Computed values

r2SCAN gives AgCeGe in P6_3mc a volume per atom of 23.1 Å^3/atom. In the lab, it shows a volume of 22.98 Å³/atom (diffraction). r2SCAN predicts that Mg2BiO4 in C2/m has an average Bader volume per Bi atom of 16.8 Å3, an average Bader volume per Mg atom of 5.0 Å3 and an average Bader volume per O atom of 18.0 Å3. PET-MAD-S 1.6 (machine-learned potential) predicts that Cd2Hg3Zn3Se8 in P3m1 has a lowest zone-center optical phonon frequency (negative if imaginary) of 16.09 cm⁻¹, a direction-averaged lattice contribution to the thermal conductivity at room temperature of 0.950 W/(m·K), an in-plane (⊥ c) lattice thermal conductivity at room temperature of 1.146 W/(m·K), a κL along the c axis at room temperature of 0.556 W/(m·K) and an average lattice thermal conductivity of the isotopically pure crystal at room temperature of 0.962 W/(m·K). r²SCAN+U+rVV10 predicts that TiIn2KCl6 in P-1 has a Nv at room temperature of 7.4e+19 cm⁻³, a splitting between the top valence band and the next same-spin band of 0.78 eV and an energy offset to the valence-band maximum of the other spin channel of 0.78 eV. r2SCAN predicts that the (10-1) surface plane of Mn2NbP12 in C2/c (P-terminated, with 3 P beneath) has a work function φ of 5.24 eV. HSE06 gives MoUCa2O6 in R3 a largest magnitude of the magnetisation integrated over one Mo-centred atomic sphere of 1.70 μB and a largest magnitude of the magnetisation integrated over one U-centred atomic sphere of 0.97 μB. r²SCAN+rVV10 with HSE06 band edges gives an O dopant on a Sb site in Al4GaSb5 in Imm2 (4d site at (0, 0.1, 0.75), at the chemical potential limit giving the lowest defect formation energy) (remark: further charges may be stable) a formation energy at the VBM for charge state +1 of 2.75 eV, a formation energy at the VBM for charge state 0 of 3.31 eV, a formation energy at the VBM for charge state -1 of 3.74 eV, a formation energy at the VBM for charge state -2 of 5.52 eV and a formation energy at the VBM for charge state -3 of 7.09 eV. r2SCAN gives In2RhCo in Fm-3m a mass density of 10.10 g/cm³, a decomposition energy (negative if stable) of 135 meV atom⁻¹, a crystal binding energy relative to isolated atoms of 3.94 eV/atom and a N(EF) of 0.27 per eV per atom. r2SCAN gives Sc6SiGeC2 in Fm-3m a mass density of 3.779 g/cm³, a mean nearest-neighbor separation of 2.396 Å, a unit-cell parameter a of 8.851 Å, a mean bond length at the Si site for 12-fold coordination of 3.129 Å and a mean bond length at the Ge site for 12-fold coordination of 3.129 Å. r2SCAN gives Ga3Cu11 in Amm2 a volume per atom of 12.0 Å^3/atom. HSE06 gives ThSi2-type yttrium disilicide in I4_1/amd a DOS near EF (about ±0.2 eV) of 0.324 states/eV per atom. PBEsol gives SnCu2Ag in I-4m2 a DOS near EF (about ±0.2 eV) of 0.275 states/eV per atom, an average vF of 9.472 10⁵ m/s, a Voigt–Reuss–Hill shear modulus of 21.28 GPa, an E_VRH of 60.19 GPa, an elastic constant C11 of 131.2 GPa and an elastic constant C12 of 122.5 GPa. r2SCAN predicts that NaP in P212121 has a P 3p electron count per atom (filled states) of 3.9 and a centroid of the occupied P 3p PDOS (E_VBM = 0) of -3.00 eV. linear response in r²SCAN predicts that ZnNi2Co2Si5 in P-3m1 (spin-orbit: if heavy) has a r2SCAN electron-phonon coupling constant λ including any spin-orbit correction of 0.20. r²SCAN+U predicts that CrNpO6H2 in P-1 has a site-resolved magnetic moment (Cr) of 2.35 μB and a site-resolved magnetic moment (Np) of 0.28 μB. r2SCAN predicts that Cu2CoSn3S8 in R-3m has a Sn 5p electron count per atom (filled states) of 2.0, a S 3p electron count per atom (filled states) of 4.7 and a sulfur 3p band centre (filled states only, Fermi level at zero) of -4.02 eV. HSE06 gives Y2GeBr2 in P-3m1 a calculated bandgap of 0.49 eV. PBEsol gives MoNiCu2 in P4mm a lowest zone-center optical phonon frequency (negative if imaginary) of 136.9 cm⁻¹. r2SCAN gives ScYO2S in P2_1/m an electron effective mass in a direction tilted 8 degrees from the c axis of 0.73 m0, a me* (8° from a*) of 0.99 m0 and an electron effective mass along b of 1.0 m0. HSE06 gives Sr3CaPb2Sn2O12 in P1 a calculated bandgap of 2.49 eV. r²SCAN+rVV10 gives Sr3RhP2 in Pnma a plasma frequency of 2.04 eV, a root mean square (RMS) electron velocity on the Fermi surface of 3.41 ×10⁵ m/s, a ρ·λ of 43.7 ×10⁻¹⁶ Ω m², a smallest principal plasma frequency of 0.35 eV, a max. plasma freq. of 3.48 eV and a ρ × λ (best axis) of 15.4 ×10⁻¹⁶ Ω m². HSE06 gives HgZn2AgMg2 in C2/m (+0.75% biaxial strain parallel to (001)) a calculated bandgap of 0.00 eV. r2SCAN gives Cu2Na2TeO6 in C2/m (absolute temperature 600 K) a median speed of heat-carrying phonons along the highest-κ direction of 2.9 km s⁻¹ and a median heat-carrier lifetime in the most thermally conductive direction of 2.9 ps. r²SCAN+D3 predicts that a-As0.44Se0.56 (remark: a learned potential made the glass) has a ΔE_form of -0.028 eV/atom.